Simulation summary

Compound; Space group; System; Method; Remark; Result
rhombohedral Ge3Sn5; R3m, No. 160; -; r²SCAN; -; lowest optical phonon frequency at Γ (imaginary shown as negative) 32.59 cm^-1
triclinic Na2MnP2O7; P-1, No. 2; Cd dopant on a Na site (CdNa) (5-fold site), site fraction 1/8; LDA; doubtful: the moment doesn't fit the electron count, so bands are partly filled on this k-mesh; "calculated largest gap near E_F 1.459 eV; calculated electronic gap between occupied and empty levels 0.000 eV"
monoclinic Au3Sb2F18; P21/c, No. 14; -; r2SCAN+rVV10; -; "closest Sb–F contact distance 1.87 angstrom; closest Au–F contact distance 1.89 angstrom"
monoclinic Mg2CdSe3; Cc, No. 9; -; a hybrid's calculation of manganese's light (HSE06 ΔSCF on r2SCAN+U's structure, scaled to measurement); -; luminescence energy of divalent manganese 2.215 eV